Calculated properties

1. amorphous SiN1.333, Ti interstitial: HSE (remark: this method failed its lab check in oxides; a learned potential made the glass) standard deviation of the (+3/+2) trap level above EV among sites 0.45 eV, standard deviation of the (+2/+1) trap level above EV among sites 0.62 eV, standard deviation of the (+1/0) trap level above EV among sites 0.47 eV, standard deviation of the (+3/+1) trap level above EV among sites 0.31 eV, standard deviation of the (+2/0) trap level above EV among sites 0.27 eV
2. Na2CrF4 [P2_1/c], temperature: 300 K: r²SCAN+U frequency at which the normalised accumulated lattice thermal conductivity for 100 nm crystallites reaches 50% 73 cm-1, frequency at which the normalised accumulated lattice thermal conductivity for 100 nm crystallites reaches 90% 245 cm-1
3. NiTaO4 [I-4m2]: N12 ΔHf -1.83 eV per atom
4. BaRh2O6 [P-31m]: r²SCAN fractional change in magnetic moment per fractional change in volume 1.44, B 82.9 GPa
5. AgPdO3 [Cmmm]: r²SCAN mean atomic volume 11.8 Å³/atom
6. CaTi2O4 [Cmcm], +0.5% biaxial strain in the (001) plane: r²SCAN mean atomic volume 10.8 Å³/atom; vs measured: unstrained CaTi2O4 (Cmcm): volume 10.87 Å³/atom (diffraction)
7. tetragonal Ba2YCu3O6: r²SCAN antiferromagnetic transition temperature 226 K, T_MFA 391 K, θCW -324 K, total magnon bandwidth W_mag 475 meV, spin-wave velocity along the fastest direction 150 km s⁻¹; vs measured: Néel temperature 400 K (approximate, Cu(2) plane sites)
8. KNa2BiBr6 [R3]: HSE06+BSE lowest direct exciton binding energy 1.252 eV, E_opt (first bright exciton) 3.352 eV, refractive index at 589 nm including excitonic effects 2.135
9. Ag(NH3)2F·2NH3 [Pnna]: r²SCAN+rVV10 shifted to the HSE06 gap refractive index at 589 nm for light polarized along a 1.67, refractive index nb at 589 nm 1.60, index of refraction for c-polarized light (589 nm) 1.61
10. SrPtZn2 [Cmcm]: r²SCAN spectral width of the indefinite-permittivity range 0.00 eV, average interband contribution to Im(ε) in the 800–2500 nm range 33
11. Mn4Al11 [P-1]: PBEsol+DMFT at 600 K with a fixed double counting, paramagnetic DMFT gap in the paramagnetic phase 0.0 eV, DMFT quasiparticle mass enhancement m*/mb 2.97, DMFT Sommerfeld coefficient per mole of formula units 77.3 mJ/(mol K²), instantaneous on-site magnetic moment m_inst (DMFT) 2.374 μB, DMFT persistent local moment 1.49 μB
12. Ca2YTe3 [P-3m1]: GGA-PBEsol (remark: without LO-TO splitting) highest Γ-point phonon frequency 209 cm-1
13. Ti3Sn [Pmmn], in the Ti3Al lattice: r²SCAN intrinsic resistivity at 300 K 95.1 μΩ·cm
14. Y2Co2Al [Cmmm]: r²SCAN ρλ along the worst axis 32.6 ×10⁻¹⁶ Ω m²
15. ZrHf2SSe5 [P3m1], P = 0.5 GPa: r²SCAN+rVV10 mean atomic volume 24.5 Å³/atom
16. Y2MoO5 [Pnma], one molybdenum and one yttrium atom with their lattice sites swapped, charge: 0: r²SCAN+U formation energy of a pair of neighbouring anti-site defects 2.01 eV